Ba5V5O14 (P-3m1), Zr substituting for V (site 2 of 3), 1 in 5 by DFT-PBEsol (remark: doubtful) → ΔE_sub -1.58 eV
K3NaP2O6F2 (P-3m1), conduction-band electrons by HSE06 with spin–orbit coupling → thermopower at 300 K for a doping level of 1e+18 cm⁻³ -410 uV/K, thermopower at 300 K for a doping level of 1e+19 cm⁻³ -219 uV/K, thermopower at 300 K for a doping level of 1e+20 cm⁻³ -71 uV/K
KTaTe3 (Pnma) by DFT-r2SCAN → elastic shear modulus 10 GPa, E-modulus 26 GPa
Y2S3 (Pnma), (101) surface, S termination above S and YS, from the bulk band edges by DFT-r2SCAN → surface electron affinity (EA) 5.19 eV
brownmillerite Ca2Al2O5 by DFT-r2SCAN → thermal expansion coefficient along the a axis at 300 K 22.0 ×10⁻⁶ K⁻¹, axial thermal expansivity (1/b)(db/dT) at 300 K 0.7 ×10⁻⁶ K⁻¹, axial thermal expansivity α_c at 300 K 6.3 ×10⁻⁶ K⁻¹
HfCuGeAs (P4/nmm), (102) surface by DFT-r2SCAN → surface energy σ 1.23 J/m²
K2TiN2 (P-3m1), -2.4% equibiaxial strain in (0001) by rev-vdW-DF2 → average DOS within approximately ±0.2 eV of the Fermi level 0.428 states/eV per atom, E_strain 12.10 meV per atom, avg. in-plane stress (+ = tension) -4.764 GPa
Ag2BeSnS4 (I-42m) by DFT-HSE06 → computed min. direct gap 1.46 eV, computed E_g (with SOC) 1.46 eV
amorphous silicon-tellurium-selenium (34 at.% Si, 29 at.% Te and 37 at.% Se) by r2SCAN+rVV10 (remark: a learned potential made the glass) → ρ 3.76 g/cm3
MgP2 (Cmce) by DFT-r2SCAN → bandgap pressure coefficient α_P 21.0 meV/GPa, computed bandgap volume deformation potential α_V -1.41 eV, computed a_V (lowest direct gap) -1.41 eV, bulk modulus 67.2 GPa
ferroelectric LiNbO3 (R3c), +1% biaxial strain in the (0001) plane by DFT-PBEsol (remark: without LO-TO splitting) → maximum zone-center phonon frequency (no LO-TO splitting) 872 1/cm [lab value: unstrained LiNbO3 (R-3): highest zone-centre phonon 738 cm⁻¹ (powder, Raman scattering)]
CsNaN4 (I41/amd) by DFT-r2SCAN → interband ε_2 at 3 eV 0.04, interband ε_2 at 5 eV 0.21
Sr2P6O17 (P2_1) by DFT-r2SCAN → Fröhlich polaron constant α of conduction electrons 2.94, stabilisation energy of the electron polaron 172 meV, polaronic electron mass 0.96 m₀, effective longitudinal optical phonon frequency 56 meV
Ti3HfC2N2 (Cmmm) by DFT-PBEsol → average DOS within approximately ±0.2 eV of the Fermi level 0.317 states/eV per atom, polycrystalline shear modulus in the Voigt-Reuss-Hill approximation 205.2 GPa, Hill Young's modulus E_H 492.9 GPa, ν_H 0.201, polycrystalline P-wave velocity 8.483 km s⁻¹, S-wave velocity of the polycrystalline material 5.189 km s⁻¹
CaAuZn11 (C2/m) by DFT-r2SCAN → formation energy from the elements -0.18 eV/atom
HfTa3C4 (Pm-3m) by DFT-r2SCAN → resistivity ρ at 300 K 20.0 μΩ·cm
Ir4NiSi2 (R-3m), +1.5% biaxial strain in the (0001) plane by PET-OMAD-S (machine-learned potential) → frequency of the lowest Γ-point optical mode (negative values denote imaginary frequencies) 96.68 1/cm
MgCoGa3 (Pnma) by DFT-r2SCAN → CIELAB lightness L* 80, colour parameter a* -2, b* (CIELAB color) -1, CIELAB chroma C* 2
Sc2S2IBr (Pmm2) by DFT-HSE06 → computed monolayer bandgap E_g 2.82 eV
Ni4ZnAl3 (P4/mmm) by DFT-r2SCAN → nearest-neighbour Ni–Al distance 2.45 Å, nearest-neighbour Ni–Zn distance 2.49 Å
AgMn2InTe4 (I-42m) by r2SCAN+rVV10 and PBEsol+U → position of the strongest infrared absorption band 195 1/cm, integrated molar absorption coefficient of the strongest IR band 375 km/mol, total integrated IR intensity 904 km/mol, highest polar LO phonon frequency 207 1/cm
SrInIO6 (P-31c) by DFT-r2SCAN → formation energy from the elements -1.53 eV/atom
4H-SiC (P63mc) by HSE06+BSE → RI at 589 nm (incl. excitons) 2.702 [lab value: refractive index 2.6 (4H, 300 K, approximate, below the gap and above infrared absorption bands)]
α-NiMoO4 (C2/m), +2.4% equibiaxial strain in (100) by optB88-vdW → maximum local spin moment 1.549 Bohr magnetons [lab value: unstrained NiMoO4 (C2/m): ordered moment 1.45 μB (for Ni, 1.5 K, neutron powder diffraction)]
amorphous germanium-selenium-sulfur (46 at.% Ge, 19 at.% Se and 35 at.% S) by r2SCAN with HSE06's shift (remark: a learned potential made the glass) → refractive index (1550 nm) 3.016
NaSn4(PO4)3 (R3c) by DFT-r2SCAN → m_n* parallel to the (001) plane 2.5 m₀, electron effective mass along [001] 2.1 m₀
Sc3AlO6 (R-3), p-type conduction by r2SCAN with spin–orbit coupling → thermopower at 600 K for a doping level of 1e+18 cm⁻³ 806 uV/K, thermopower at 600 K for a doping level of 1e+19 cm⁻³ 607 uV/K, thermopower at 600 K for a doping level of 1e+20 cm⁻³ 409 uV/K, thermopower at 600 K for a doping level of 1e+21 cm⁻³ 213 uV/K
CePuCl6 (P-6) by r2SCAN+U → electron occupation of the 3p subshell per chlorine atom 5.4, occupied Cl 3p band center relative to the valence band maximum -2.89 eV
amorphous Al-Y-Sr-O (cation ratio Al:Y:Sr = 54:32:14) by r2SCAN+rVV10 (remark: a learned potential made the glass; this method failed its lab check; its conductivities tend to be low) → thermal conductivity (Allen-Feldman, 600 K) 1.00 W/m-K
CaMnO2 (Pmmn), 300 K by r2SCAN+U → κ_L along a in a single 100 nm grain 4.0 W/m-K, intragrain lattice thermal conductivity along b for a grain size of 100 nm 3.1 W/m-K, lattice thermal conductivity along the c axis within a single 100 nm grain 2.7 W/m-K
Ti4FePd3 (P4/mmm) by HSE12s → computed E_g 0.00 eV
SrPtSn2 (Immm) by DFT-r2SCAN → CIELAB lightness L* 74, colour parameter a* 1, b* (CIELAB color) 2, CIELAB chroma C* 2